First-principles data

[HSE06 + spin-orbit coupling] Ga3AlP4 [P-43m], electrons: maximum S²σ/τ at 600 K for abs(S) ≥ 100 μV/K = 39 ×10¹⁰ W/(m K² s)
[rVV10] tetradymite-type Sb2SeTe2 [R-3m], at 3 GPa: volume per atom = 30.2 A^3/atom; vs experiment: Sb2SeTe2 (R-3m) at ambient pressure: volume 30.32 Å³/atom (302 K, diffraction)
[HSE06] Mn1 O5 Sr2 Tl1 [No. 123]: theoretical Eg = 2.11 eV
[r²SCAN] C1 Sn2 V6 [No. 189]: distance between the nearest vanadium and carbon atoms = 2.20 Å, distance between the nearest vanadium and tin atoms = 2.78 Å
[PET-MAD-S 1.6 (machine-learned potential)] Ca2 Ga1 Pd2 [No. 15]: heat of formation = -0.80 eV per atom
[r²SCAN] C40 tantalum disilicide(101̄1) surface: surface energy γ = 1.99 J/m^2
[r²SCAN] Co1 Fe2 Ru1 Sb8 [No. 10]: per-atom electron population of the occupied Sb(5s) states = 1.7, occupied Sb 5s band center relative to the Fermi level = -9.45 eV, per-atom electron population of the occupied Sb(5p) states = 3.3, occupied Sb 5p band center relative to the Fermi level = -3.31 eV
[r²SCAN with HSE06 band edges] Ag2BeGeSe4 [I-4], Be vacancy, in the growth that favours it most (remark: further charges may be stable): E_form at the VBM (q = -2) = 2.13 eV
[RPA@PBEsol] TiFe2Ga [P4/mmm] (remark: doubtful: it includes the strain energy of another functional's geometry): heat of formation = -0.27 eV per atom
[r²SCAN] defect chalcopyrite cadmium gallium selenide [No. 82]: magnetic moment = 0.00 Bohr magnetons per atom
[r²SCAN] Nb4W3Rh [Pmmm]: ε2^inter(0.5 eV) = 101, ε2^inter(0.75 eV) = 64, ε2^inter(1 eV) = 58, ε2^inter(1.25 eV) = 55, ε2^inter(1.5 eV) = 50, ε2^inter(2 eV) = 28
[HISS] Cu3 O12 Ru4 [No. 204], Sn_Ru, 25% Sn doping: N(E) within ~0.4 eV of EF = 0.133 states/eV per atom
[r²SCAN] Al1 Cu1 Zr6 [No. 139]: average Bader volume per Zr atom = 21.0 Å^3, average Bader volume per Cu atom = 19.9 Å^3, average Bader volume per Al atom = 22.6 Å^3
[SCAN+rVV10] Ge2 In1 Sb1 [No. 122] (remark: doubtful: it includes the strain energy of another functional's geometry): heat of formation = 0.09 eV per atom
[HISS] NaCl-type scandium monoselenide(110) surface, d_slab = 21.0 Å: theoretical Eg = 0.00 eV
[r²SCAN+rVV10 with HSE06 band edges] film of CaZrO₃ (001) on LaRhO₃ (001): VBM of CaZrO₃ relative to LaRhO₃ = -1.70 eV, CBM of CaZrO₃ relative to LaRhO₃ = 1.79 eV
[LC-ωPBE] Ag5 Cs1 Te3 [No. 136], structure from r2SCAN with the rVV10 vdW correction: theoretical Eg^dir = 4.47 eV
[r²SCAN] amorphous Co37Fe30P22Nb11 (remark: a learned potential made the glass): harmonic specific heat at 100 K = 0.232 J/(g K), harmonic specific heat at 150 K = 0.316 J/(g K), harmonic specific heat at 200 K = 0.362 J/(g K), harmonic specific heat at 250 K = 0.389 J/(g K), harmonic specific heat at 300 K = 0.405 J/(g K), harmonic specific heat at 400 K = 0.423 J/(g K)
[r²SCANh] Ba2 Se3 Zn1 [No. 62], neutral Va_Se (site 3 of 3), supercell size: 48 atoms: theoretical width of the largest electronic gap close to EF = 1.809 eV, theoretical E_gap (HOMO-LUMO) = 1.809 eV
[r²SCAN] ThNiAl [P-62m]: average Bader volume per Th atom = 22.9 Å^3, average Bader volume per Ni atom = 20.6 Å^3, average Bader volume per Al atom = 14.6 Å^3
[r²SCAN + spin-orbit coupling] NbOCl₃ (niobium oxytrichloride) [No. 113], electrons in the conduction band (remark: The electrons are so heavy that they may hop rather than move in bands, which the calculation assumes): thermoelectric power at 600 K and a carrier density of 1e+18 cm⁻³ = -854 μV K⁻¹, thermoelectric power at 600 K and a carrier density of 1e+19 cm⁻³ = -656 μV K⁻¹, thermoelectric power at 600 K and a carrier density of 1e+20 cm⁻³ = -458 μV K⁻¹, thermoelectric power at 600 K and a carrier density of 1e+21 cm⁻³ = -262 μV K⁻¹
[r²SCAN] K2Sm2IrO7 [R-3c]: Pugh ratio (K/G) = 2.04, longitudinal elastic wave velocity (vl) = 4.75 km s⁻¹, transverse sound velocity = 2.59 km s⁻¹, vm = 2.89 km s⁻¹, Debye temp. = 353 K, κL,min = 0.93 W/m-K
[r²SCAN with HSE06 band edges] Ti₂Pd₃ contact to GaN (101̄0) (remark: this method failed its lab check): φBn = 0.65 eV, φBp = 2.50 eV
[r²SCAN] Na₂ZnCl₄ (sodium tetrachlorozincate) [No. 62] (remark: without LO-TO splitting): maximum zone-center phonon frequency (no LO-TO splitting) = 307 1/cm
[r²SCAN+rVV10] melt-quenched amorphous SiB₁.₆₆₇C₂.₀₉₅ (mass density 2.629 g cm⁻³) (remark: a learned potential made the glass; this method failed its lab check; its conductivities tend to be low): harmonic Allen-Feldman heat conductivity at 300 K = 1.51 W/m-K, thermal diffusivity D at T = 300 K = 0.680 mm²/s
[MACE-MPA-0 (machine-learned potential)] Co4 Mn3 Zn1 [No. 166]: K0 = 164 GPa
[r²SCAN] Ga1 Hf1 Ni6 [No. 123]: mean Bader charge on hafnium atoms = 1.60 e, mean Bader charge on nickel atoms = -0.34 e, mean Bader charge on gallium atoms = 0.44 e
[r²SCAN + spin-orbit coupling] Al1 B1 Cu2 Se4 [No. 82], hole transport: thermoelectric power at 300 K and a carrier density of 1e+18 cm⁻³ = 503 μV K⁻¹, thermoelectric power at 300 K and a carrier density of 1e+19 cm⁻³ = 314 μV K⁻¹, thermoelectric power at 300 K and a carrier density of 1e+20 cm⁻³ = 166 μV K⁻¹, thermoelectric power at 300 K and a carrier density of 1e+21 cm⁻³ = 80 μV K⁻¹
[r²SCAN+rVV10] Er7 I12 Ir1 [No. 148]: m* of holes parallel to the (001) plane = 2.5 m_0, hole mass parallel to the c-axis = 1.9 m_0
[LDA] Au1 Ga1 V1 [No. 189] (remark: not the ground state; doubtful: it includes the strain energy of another functional's geometry): heat of formation = 0.05 eV per atom
[r²SCAN] Zr3RhSe [Cmcm]: EFG Vzz (Rh) = 12.0 ×10²¹ V/m², Rh-site field-gradient asymmetry parameter = 0.56, EFG Vzz (Se) = -1.73 ×10²¹ V/m², Se-site field-gradient asymmetry parameter = 0.07
[r²SCAN+rVV10] C₃₄H₃₂CoN₆O₆ [No. 2]: per-atom electron population of the occupied C(2p) states = 2.6, centre of gravity of the occupied C 2p states with respect to the top of the valence band = -5.90 eV, per-atom electron population of the occupied O(2p) states = 4.8, centre of gravity of the occupied O 2p states with respect to the top of the valence band = -4.50 eV